Calculated properties

glassy 58TiO2–13.6Ta2O5–28.4TeO2 (mol%) by r²SCAN+rVV10 (remark: a learned potential made the glass) → specific mass 5.51 g/cm^3
Ir1 Na1 S2 [P-3m1] by vdW-DF-cx → Debye temperature ΘD from the average sound velocity 319.6 K
BaAl2Si3O4N4 [Cmc21] by r2SCAN → largest purely electronic Pockels coefficient rel 0.42 pm/V
β-GaS [P63/mmc], Cl-for-S substitution by r²SCAN+rVV10 with HSE06 band edges → trap level Et − Ev (+1/0) 1.63 eV, trap depth Ec − Et (+1/0) 0.70 eV, trap level Et − Ev (0/-1) 1.76 eV, trap depth Ec − Et (0/-1) 0.57 eV
K2 Nb2 O7 Ra1 [I4/mmm] by r2SCAN → E_above_hull 0.0 meV atom⁻¹, E_coh 5.82 eV atom⁻¹, volumetric mass density 5.55 g/cm^3, formation energy with SOC -2.823 eV atom⁻¹
Br2 I4 In2 Np1 [C2/m] by r²SCAN+rVV10 → volume per atom 39.7 Å3/atom
α-GeTe [R3m], interstitial Cl, in the growth that favours it most by r²SCAN+rVV10 with HSE06 band edges → E_f(q = +3, EF = E_VBM) 3.27 eV, E_f(q = +2, EF = E_VBM) 2.74 eV, E_f(q = +1, EF = E_VBM) 2.33 eV
Ga2 Ge1 Mg1 N4 [I-42m] by PBEsol → directionally averaged hole effective mass (harmonic mean) 0.490 m₀, isotropic shear modulus μ (Hill approximation) 93.87 GPa, Young's modulus (Voigt–Reuss–Hill average) 238.7 GPa, single-crystal elastic constant C11 253.6 GPa, single-crystal elastic constant C12 129.3 GPa
Sr2Mg3O5 [Immm] by HSE06 (remark: without LO-TO splitting) → top zone-centre optical mode 609 cm⁻¹
Mg3 Pd1 Zn1 [C2/m] by r2SCAN → volume per atom 17.5 Å3/atom
kappa-phase Hf9Mo4B by r2SCAN → n(Hf 5d) per atom summed over filled states 2.9, hafnium 5d band centre (filled states only, Fermi level at zero) -1.82 eV, n(Mo 4d) per atom summed over filled states 5.3, molybdenum 4d band centre (filled states only, Fermi level at zero) -2.15 eV, n(B 2p) per atom summed over filled states 2.8, boron 2p band centre (filled states only, Fermi level at zero) -2.47 eV
Bi1 Ga1 S6 Ti2 [P21/m] by r2SCAN → mean net atomic charge of Bi from Bader analysis 1.34 e, mean net atomic charge of Ga from Bader analysis 1.32 e, mean net atomic charge of Ti from Bader analysis 1.73 e, mean net atomic charge of S from Bader analysis -1.02 e
BaPdSnSi2 [I4mm], +4.5% shear strain between [001] and [110] by r2SCAN → lowest q = 0 optical phonon frequency ν_opt (minus sign if imaginary) 85.84 cm⁻¹
Au1 Ca3 Pt2 [Cmmm] by r2SCAN → Fermi-level density of states 0.28 per eV per atom
Ag2 Li1 Pt5 [I4/mmm], ε_biax = +1.5% in the (001) plane by PET-MAD-S 1.6 (machine-learned potential) → E_strain 3.672 meV atom⁻¹, mean in-plane stress (negative in compression) 2.373 GPa
Ba1 Ni1 O6 Se2 [C2/c] by r²SCAN+U → E_above_hull 68 meV atom⁻¹, volumetric mass density 4.65 g/cm^3
C18H10Br2Cl4N2 [P21/c] by r²SCAN+rVV10 → n(C 2p) per atom summed over filled states 2.7, band center ε_2p − E_VBM of occupied C states -5.62 eV, n(H 1s) per atom summed over filled states 0.6, band center ε_1s − E_VBM of occupied H states -6.68 eV, n(N 2p) per atom summed over filled states 3.7, band center ε_2p − E_VBM of occupied N states -6.20 eV
Ga1 P2 S3 Sc6 [C2/m] by r2SCAN → imaginary dielectric function ε2 (interband only) at 0.5 eV 30, imaginary dielectric function ε2 (interband only) at 0.75 eV 17, imaginary dielectric function ε2 (interband only) at 1 eV 17, imaginary dielectric function ε2 (interband only) at 1.25 eV 15, imaginary dielectric function ε2 (interband only) at 1.5 eV 13, imaginary dielectric function ε2 (interband only) at 2 eV 10
m-HfO2, vacancy–vacancy defect pair (V_{O}–V_{O}) by PBE0 → trap level Et − Ev (-2/-3) 6.02 eV
C11H12O3 [C2] by r²SCAN+rVV10 → volume per atom 8.4 Å3/atom
CsSnSb [P63mc] by HSE06 → calculated bandgap 0.61 eV
AuSn [I4/mmm] by PBEsol → volume per atom 22.5 Å3/atom [measured: AuSn (P63/mmc): volume 22.35 Å³/atom (diffraction)]
Hf2 Tc2 W3 Zn1 [P4/mmm] by r2SCAN → volumetric mass density 14.75 g/cm^3, decomposition energy ΔEd (compound minus competing phases) 74 meV atom⁻¹, E_coh 6.54 eV atom⁻¹, density of states at the Fermi level 0.30 per eV per atom
Ca2 Pt1 Se1 [P4/mmm] by PET-MAD-S 1.6 (machine-learned potential) (remark: without LO-TO splitting) → top zone-centre optical mode 201 cm⁻¹